{"compound": "orthorhombic NiCuAl", "space_group": "Imm2, No. 44", "method": "GGA-PBEsol", "remark": "without LO-TO splitting", "highest optical phonon frequency at Γ [cm^-1]": 312}
{"compound": "tetragonal ZrNi₄S₄", "space_group": "I4̄2m, No. 121", "method": "SevenNet-l3i5 (machine-learned potential)", "remark": "without LO-TO splitting", "highest optical phonon frequency at Γ [cm^-1]": 400}
{"compound": "rhombohedral Bi₂TeSe₂", "space_group": "R3m, No. 160", "measured": "Bi2TeSe2 (alloy, rhombohedral tetradymite, mixed Se/Te outer layers, R-3m): highest zone-centre phonon = 165 cm⁻¹ (Raman spectroscopy)", "method": "r2SCAN+rVV10", "remark": "without LO-TO splitting", "highest optical phonon frequency at Γ [cm^-1]": 169}
{"compound": "KHI2", "space_group": "R-3m", "method": "GGA-PBEsol", "remark": "doubtful: two programs disagree under PBEsol; without LO-TO splitting", "highest optical phonon frequency at Γ [cm^-1]": 869}
{"compound": "orthorhombic N₂O", "space_group": "Pnma, No. 62", "method": "rVV10", "remark": "without LO-TO splitting", "highest optical phonon frequency at Γ [cm^-1]": 2228}
{"compound": "cubic MgTiIrGa", "space_group": "F4̄3m, No. 216", "method": "GGA-PBEsol", "remark": "without LO-TO splitting", "highest optical phonon frequency at Γ [cm^-1]": 341}
{"compound": "MgZn4Te5", "space_group": "I-4m2", "method": "GGA-PBEsol", "remark": "without LO-TO splitting", "highest optical phonon frequency at Γ [cm^-1]": 294}
{"compound": "monoclinic Ca₂Pt₂Ge", "space_group": "C2/c, No. 15", "method": "r²SCAN", "remark": "without LO-TO splitting", "highest optical phonon frequency at Γ [cm^-1]": 230}
{"compound": "Zr2PtS2Se4", "space_group": "P3m1", "method": "r2SCAN+rVV10", "remark": "without LO-TO splitting", "highest optical phonon frequency at Γ [cm^-1]": 323}
{"compound": "tetragonal Cu₂InGaS₄", "space_group": "I4̄, No. 82", "system": "-0.75% uniaxial strain along [110]", "method": "GGA-PBEsol", "remark": "without LO-TO splitting", "highest optical phonon frequency at Γ [cm^-1]": 341}
{"compound": "Ta3VC2Si2", "space_group": "Pm", "method": "GGA-PBEsol", "remark": "without LO-TO splitting", "highest optical phonon frequency at Γ [cm^-1]": 713}
{"compound": "cubic LiNbOsPb", "space_group": "F4̄3m, No. 216", "method": "GGA-PBEsol", "remark": "without LO-TO splitting", "highest optical phonon frequency at Γ [cm^-1]": 384}